- HfScSi [Fmmm]: DFT-PBE mass density 7.20 g/cm3, energy above the lowest-energy combination of other phases 94 meV/atom, atomisation energy per atom 5.65 eV atom⁻¹, Fermi-level density of states 1.30 per eV per atom
- ordered Sn0.25Ge0.25Si0.5O2 [Immm]: DFT-PBEsol E_f -2.16 eV atom⁻¹
- Li2B11C3 [Cm]: DFT-r2SCAN (remark: the magnetic order is undecided) total magnetic moment per atom 0.04 μ_B/atom
- ordered K0.5Na0.5NbO3 [Pm]: DFT-HSE06 computed band gap 3.35 eV
- CuCd2GaTe4 [I-42m]: DFT-r2SCAN computed minimum direct band gap 0.77 eV
- ZnTl2I4 [I-42m]: r²SCAN+rVV10 E_f -0.70 eV atom⁻¹
- TaOsRb2O6 [P6_3mc]: DFT-r2SCAN total magnetic moment per atom 0.00 μ_B/atom
- ZnBaSbF [P4/nmm]: DFT-r2SCAN average volume per atom 24.2 Å³ per atom [experiment: volume 24.08 Å³/atom (293 K, diffraction)]
- ordered TeI0.5Br0.5 [Cm]: r²SCAN+rVV10 mass density 5.15 g/cm3, atomisation energy per atom 2.10 eV atom⁻¹
- zinc-blende LiI: DFT-PBEsol K0 16 GPa [experiment: LiI (Fm-3m): bulk modulus 19.2 GPa]
- GaRh [P2_13]: DFT-PBEsol G_Hill 74.91 GPa, E_Hill 199.3 GPa, elastic stiffness c11 295.0 GPa, elastic stiffness c12 146.3 GPa, elastic stiffness c44 75.30 GPa, Poisson's ratio from the Hill-averaged bulk and shear moduli 0.330
- Rh2SrB2 [I4/mmm]: DFT-r2SCAN average volume per atom 16.0 Å³ per atom [experiment: Rh2SrB2 (Fddd): volume 15.02 Å³/atom (diffraction)]
- Al3BN2P2 [P-4m2], uniaxial strain ε = +1.6% along [001]: DFT-HSE06 computed lowest direct band-gap energy E_dir 1.158 eV
- Mo(OH)3·H2O [Pc]: r²SCAN+U+rVV10 average volume per atom 8.1 Å³ per atom
- RaGe [Cmcm]: DFT-r2SCAN total magnetic moment per atom 0.00 μ_B/atom
- UAsN [P4/nmm]: r²SCAN+rVV10 highest magnetic moment on any atom 1.44 μ_B, saturation magnetic polarisation Js 0.44 T, unsigned degree of spin polarisation at EF 72 %